DFT results

Y6Ir2Ge (No. 71) by r2SCAN -> E_form -0.70 eV per atom
cubic BaZrO3 (No. 221) by r2SCAN -> E_form -3.65 eV per atom; vs measured: formation enthalpy -1769 kJ/mol (cubic, 298 K)
Na2CaSbH (P4/mmm) by RPA@r2SCAN -> E_form -0.69 eV per atom
Rb3KN4F2 (No. 8) by HSE06 -> E_form -1.04 eV per atom
ZrTiO4 (No. 13) by r2SCAN -> E_form -3.48 eV per atom; vs measured: ZrTiO4 (alloy, Pbcn): formation enthalpy -2024 kJ/mol (298 K, oxide-melt solution calorimetry)
ScTaN2 (No. 160) by r2SCAN -> E_form -1.77 eV per atom
Fe13Ga3 (No. 38) by r2SCAN -> E_form -0.08 eV per atom
Y2IrNi3 (No. 166) by rVV10 -> E_form -0.57 eV per atom
NaBaAgHfS4 (No. 113) by SCAN (remark: doubtful: it includes the strain energy of another functional's geometry) -> E_form -1.56 eV per atom
TlCr5S8 (No. 12) by r2SCAN -> E_form -1.01 eV per atom
YVO3 (Pnma) by HSE06 -> E_form -3.28 eV per atom
RbB2NbO6 (No. 148) by PBEsol -> E_form -2.54 eV per atom
CaLaCo4As4 (No. 123) by r2SCAN -> E_form -0.68 eV per atom
Ag2WO4 (No. 34) by optB86b-vdW -> E_form -1.35 eV per atom; vs measured: Ag2WO4 (phase not stated): formation enthalpy -221.2 kcal/mol (298 K)
RbUCl6 (No. 148) by r2SCAN+rVV10 -> E_form -2.15 eV per atom
ReNiSn (P-42m) by PBEsol -> E_form 0.47 eV per atom
NaBa4Sc2B8O18Cl3 (No. 102) by r2SCAN -> E_form -2.94 eV per atom
Sc3CoSn3 (No. 12) by r2SCAN -> E_form -0.53 eV per atom
Ba3As2Bi (No. 189) by PBEsol+D3 (remark: doubtful: it includes the strain energy of another functional's geometry) -> E_form -0.96 eV per atom
Zn2BeO3 (No. 44) by r2SCAN -> E_form -2.02 eV per atom
Hf3Te2Se4 (No. 6) by r2SCAN+D3(BJ) -> E_form -1.36 eV per atom
Y5Fe2In4 (No. 55) by r2SCAN -> E_form -0.37 eV per atom
LaGaF (No. 166) by r2SCAN+rVV10 -> E_form -2.41 eV per atom
SrMg6Cu6 (No. 71) by r2SCAN -> E_form -0.04 eV per atom